fluorite calcium fluoride, at 10 GPa / DFT-PBEsol / softest optical mode frequency at q = 0 (negative if unstable): 319.1 cm-1 / average κL at room temperature: 21.84 W/m-K / κl,avg (300 K, no isotope scattering): 22.08 W/m-K; vs experiment: CaF2 (Fm-3m) at ambient pressure: thermal conductivity 9.7 W/(m K)
2H-silicon carbide [P63mc], -2.25% (10-10) biaxial strain / PET-OMat-S+D3(BJ) (machine-learned potential) / softest optical mode frequency at q = 0 (negative if unstable): 246.1 cm-1 / average κL at room temperature: 681.0 W/m-K / κL (⊥ c, 300 K): 711.1 W/m-K / phonon thermal conductivity along the c-axis at room temperature: 620.9 W/m-K / κl,avg (300 K, no isotope scattering): 783.1 W/m-K; vs experiment: unstrained SiC (4H, P63mc): thermal conductivity 4.9 W/(cm K) (300 K), thermal conductivity 345 W/(m K) (single crystal, along c, 300 K, semi-insulating); unstrained SiC (6H, P63mc): thermal conductivity 4.9 W/(cm K) (in the basal plane, 298 K)
LiNaTeO4 [P2/m] / r2SCAN+rVV10 / magnetization M: 0.00 μB per atom
TaNbMo [P3m1] / DFT-r2SCAN / c33: 240.8 GPa / c44: 77.42 GPa / polarization-averaged intraband plasma energy: 7.191 eV / unscreened plasma energy in the basal plane: 7.240 eV / intraband plasma frequency ωp (E ∥ c): 7.092 eV / orientationally averaged ρλ figure of merit: 6.181 10⁻¹⁶ Ω m²
MnZrNaH6 [F-43m] / DFT-r2SCAN / V/N: 7.7 Å³/atom
AcYF6 [P-6] / DFT-r2SCAN / ΔEf: -4.45 eV per atom
K2PtC2 [P-3m1] / PET-OMAD-S (machine-learned potential) / c44: 5.98 GPa / ν (Hill average): 0.303
AuNiGd2 [Fm-3m] / DFT-PBE / density: 10.62 g/cm³ / energy relative to competing phases: 90 meV per atom / cohesive energy: 4.34 eV per atom / electronic DOS g(EF): 0.91 per eV per atom
SnSrS3 [Amm2], at 4.5 GPa / TPSS / computed E_gap: 0.00 eV
NiLaLi2O4 [I-42m] / r2SCAN+U / magnetization M: 0.38 μB per atom
Sr4BaLi12 [P-6m2] / DFT-r2SCAN / V/N: 32.9 Å³/atom
Hg4H2ClF2 [P-1] / r2SCAN+rVV10, for the best-conducting or the mean polarisation / ħω at interband Im ε = 1 (best-conducting or mean polarization): 0.33 eV / energy of the first plasmon for the polarisation of highest conductivity or averaged over polarisations: 4.86 eV
zinc-blende CdTe [F-43m] / DFT-PBE / me*: 0.05 mₑ; vs experiment: electron mass 0.11 m_e (298 K)
rock-salt scandium monosulfide [Fm-3m], +1% (111) biaxial strain / DFT-r2SCAN / DOS within ~0.2 eV of EF: 0.520 states/eV per atom / average Fermi velocity: 7.379 10⁵ m/s / polarization-averaged intraband plasma energy: 6.586 eV / unscreened plasma energy in the basal plane: 6.576 eV / intraband plasma frequency ωp (E ∥ c): 6.605 eV / orientationally averaged ρλ figure of merit: 8.855 10⁻¹⁶ Ω m²
LuAlO3 (LuAP) [R3c], -0.8% (0001) biaxial strain / DFT-PBEsol / reciprocal of the direction-averaged inverse hole effective mass: 1.707 mₑ / strain energy per atom: 2.123 meV per atom / average in-plane stress (tensile positive): -3.935 GPa
PdHfGe [F-43m] / r2SCAN+rVV10 / magnetization M: 0.00 μB per atom
Fe7LaBa [R-3m] / DFT-r2SCAN / magnetization M: 1.92 μB per atom
Ni3Si7P10 [Cm], temperature: 800 / PET-MAD / average coefficient of linear thermal expansion between 300 K and 800 K from MD simulations using a universal machine-learning potential: 6.0 ×10⁻⁶ K⁻¹ / largest minus smallest linear CTE along the crystallographic axes (300 to 800 K, molecular dynamics with a foundation potential): 1.2 ×10⁻⁶ K⁻¹
In [I4/mmm], +1.5% biaxial strain in the (110) plane / DFT-r2SCAN / V/N: 26.2 Å³/atom; vs experiment: unstrained In (I4/mmm): volume 26.02 Å³/atom (diffraction)
Pt4Si [I4/mcm] / a learned potential, on a structure that the potential relaxed and DFT didn't / volume of the MLFF-optimized structure without DFT optimization: 14.88 Å³/atom / MLFF formation energy E_form of the MLFF-optimised structure without DFT re-optimisation: -0.326 eV per atom / energy relative to competing phases from a machine-learning potential, on a geometry optimized with the potential but not with DFT: 67 meV per atom
Ga2S3 (gallium(III) sulfide) [C2/m] / r2SCAN+rVV10 / magnetization M: 0.00 μB per atom
B2 SbIn / DFT-r2SCAN / DOS within ~0.2 eV of EF: 0.547 states/eV per atom / average Fermi velocity: 11.96 10⁵ m/s / polarization-averaged intraband plasma energy: 9.476 eV / orientationally averaged ρλ figure of merit: 7.279 10⁻¹⁶ Ω m²
KBF4 (potassium tetrafluoroborate) [I41/amd] / r2SCAN+rVV10 (remark: without LO-TO splitting) / highest Γ-point phonon frequency: 1077 cm-1
LiZn4Sb3 [R-3m] / DFT-PBE / ΔEf: -0.10 eV per atom
HfSnO4 [Cmmm] / PBE0@PBE / computed minimum direct band gap: 4.894 eV
ordered ZrAs0.5P0.5 [R-3m] / anisotropic Eliashberg theory in PBEsol / Tc obtained by solving the anisotropic Eliashberg equations: 1.0 K
NaAlSiS4 [I-4] / DFT-HSE06 / computed E_gap: 4.87 eV
Sn2SSe [Amm2], sheet, 3 layers / r2SCAN+rVV10 / cleavage energy Ecl: 0.52 J/m^2
SrTlIn [P63mc] / DFT-r2SCAN / magnetization M: 0.00 μB per atom
ordered NaI0.25Br0.75 [Pm-3m] / TPSS / computed E_gap: 4.23 eV
Heusler SnCuRh2, (110) face / DFT-PBE / E_surf: 1.51 J/m^2
Ag3Ti [P4/mmm] / DFT-PBEsol / orientationally averaged ρλ figure of merit: 8.834 10⁻¹⁶ Ω m² / in-plane ρ0 × λ (⊥ c): 7.763 10⁻¹⁶ Ω m² / ρ0 × λ (∥ c): 12.20 10⁻¹⁶ Ω m² / ν (Hill average): 0.369 / longitudinal wave velocity of the polycrystalline aggregate: 4.256 km s⁻¹ / S-wave velocity of the polycrystalline material: 1.938 km s⁻¹